* Al2CuIr2MnZr2 (space group Fmm2, #42): r2SCAN meta-GGA atomic volume 15 Å3/atom
* Ca9Mg2Si2Te7 (space group I4/mmm): HSE06 hybrid DFT atomic volume 30 Å3/atom
* MgPdF6 (space group R-3): DFT-LDA atomic volume 11 Å3/atom [experimental value: volume 12.06 Å³/atom (diffraction)]
* Pu2KO7 (space group Pm, #6): r2SCAN+U atomic volume 19 Å3/atom